Calculated properties

| crystal | space group | method | result | experimental value |
|---|---|---|---|---|
| B2 Ta1 | I4$_1$/amd | r2SCAN | highest mode slope 3.9 cm-1/GPa; highest mode Gruneisen parameter 1.59; least Gruneisen parameter of modes from 50 cm-1 1.22; bulk modulus 319 GPa | B2 Ta1 (AlB2-type hexagonal, P6/mmm): bulk modulus = 336.3 GPa (powder, equation of state from high-pressure X-ray diffraction) |
| Mg2Ga2Se2S3 | P-3m1 | r²SCAN+rVV10 | highest mode slope 6.0 cm-1/GPa; highest mode Gruneisen parameter 0.52; least Gruneisen parameter of modes from 50 cm-1 -0.8; bulk modulus 40 GPa | - |
| Pt1 Te1 | R$\bar{3}$m | r²SCAN+rVV10 | highest mode slope 2.4 cm-1/GPa; highest mode Gruneisen parameter 0.66; least Gruneisen parameter of modes from 50 cm-1 0.5; bulk modulus 48 GPa | - |
| Al1 C2 Nb3 | P6$_3$/mmc | r2SCAN | highest mode slope 4.6 cm-1/GPa; highest mode Gruneisen parameter 1.54; least Gruneisen parameter of modes from 50 cm-1 1.09; bulk modulus 212 GPa | - |
| chalcopyrite InAlAs2 | I-42d | r²SCAN+rVV10 | highest mode slope 7.2 cm-1/GPa; highest mode Gruneisen parameter 1.38; least Gruneisen parameter of modes from 50 cm-1 -1.5; bulk modulus 69 GPa | - |
| Cu3 Ge1 O10 P2 | P2$_1$/m | r2SCAN | highest mode slope 3.3 cm-1/GPa; highest mode Gruneisen parameter 0.25; bulk modulus 86 GPa | - |
| V$_2$GeC MAX phase | - | r2SCAN | highest mode slope 3.1 cm-1/GPa; highest mode Gruneisen parameter 0.91; least Gruneisen parameter of modes from 50 cm-1 0.88; bulk modulus 196 GPa | bulk modulus = 165 GPa (MAX phase) |